DFT results

compound & space group & case & theory & V/N [Å3/atom] & experiment \\
\hline
In$_{2}$GaN$_{3}$ & I4/mmm & - & rev-vdW-DF2 & 12.1 & - \\
discandium carbide & R-3m & - & DFT (PBEsol) & 17.3 & - \\
HfTaSi$_{3}$Cl & Cmcm & - & r²SCAN+rVV10 & 16.8 & - \\
YScGaN$_{3}$ & P3m1 & - & PET-MAD-S 1.6 (machine-learned potential) & 11.7 & - \\
AlBN$_{2}$ & P-4m2 & biaxially strained by +1.5% in the (001) plane & DFT-LDA & 8.1 & - \\
UOs2Si2 & I4/mmm & - & r2SCAN meta-GGA & 16.7 & - \\
ScSn$_{2}$TaO$_{6}$ & Amm2 & - & DFT (PBEsol) & 13.6 & - \\
Ag$_{5}$O(SO$_{4}$)$_{2}$ & I4mm & - & r2SCAN meta-GGA & 14.2 & - \\
NaZnN & F-43m & - & WC & 12.2 & - \\
Ga$_{2}$InN$_{3}$ & P3m1 & - & TPSS & 13.0 & - \\
carborundum & P3m1 & uniaxially strained by +2% along [0001] & PET-OMat-S (machine-learned potential) & 10.7 & unstrained SiC (R3m): volume = 10.33 Å³/atom (diffraction) \\
K10Na5Al5H26 & Imm2 & - & r2SCAN meta-GGA & 14.4 & - \\
MnCr$_{2}$V$_{3}$O$_{6}$(OH)$_{6}$ & P1 & - & r²SCAN+U+rVV10 & 8.2 & - \\
In2AlN3 & P-3m1 & - & DFT-LDA & 10.8 & - \\
Ag2ZrCl6 & P-31m & - & r²SCAN+D4 & 24.1 & - \\
Pt2Al2Si & P-3m1 & - & rev-vdW-DF2 & 15.9 & - \\
BaHg$_{2}$Zn$_{2}$ & I4/mmm & - & r2SCAN meta-GGA & 25.2 & - \\
V5W2Re & P4/mmm & - & r2SCAN meta-GGA & 13.9 & - \\
NaNCO & R3m & - & PET-MAD-S 1.6 (machine-learned potential) & 13.9 & volume = 13.93 Å³/atom (diffraction) \\
platinum & - & biaxially strained by +3% in the (001) plane & DFT (PBE) & 15.8 & unstrained Pt (Fm-3m): volume = 15.09 Å³/atom (diffraction) \\
O3-NaRhO$_{2}$ & - & - & DFT-LDA & 10.3 & volume = 10.75 Å³/atom (diffraction) \\
loellingite iron diarsenide & - & - & DFT (PBEsol) & 14.7 & volume = 15.24 Å³/atom (diffraction) \\
Fe$_{3}$TiO$_{6}$ & P1 & - & r²SCAN+U & 10.6 & - \\
wurtzite cadmium monosulfide & P6$_{3}$mc & at 6 GPa & DFT-LDA & 22.1 & CdS (P63mc) at ambient pressure: volume = 25.12 Å³/atom (diffraction) \\